DFT results

Crystal	Symmetry	System	Theory	Average volume per atom [Å³ per atom]	experiment
C6H22N4OS3Sn	P-1	-	r2SCAN+rVV10	10	-
cubic perovskite SrTaO3	Pm-3m	+1.5% biaxial strain in the (110) plane	HSE06 hybrid DFT	13	-
InGa3AsSb3	Pm	-	r2SCAN meta-GGA	29	-
Na4RuO4	I4/m	-	r2SCAN meta-GGA	13	-
gamma-titanium aluminide	P4/mmm	-	optB86b-vdW	16	-
Nb6Si5	Ibam	-	r2SCAN meta-GGA	16	-
PNO	Cc	-	AM05	12	-
Y2Pt3Al9	C2/c	-	r2SCAN meta-GGA	17	-
RbScGaF7	Amm2	-	r2SCAN meta-GGA	13	-
MgAlBO4	P21/m	-	r2SCAN meta-GGA	9	MgAlBO4 (Pnma): volume 8.66 Å³/atom (diffraction)
CdZnCl4	C2/m	-	r2SCAN+rVV10	23	-
LaAg3Si2	Cmmm	-	HSE06 hybrid DFT	20	-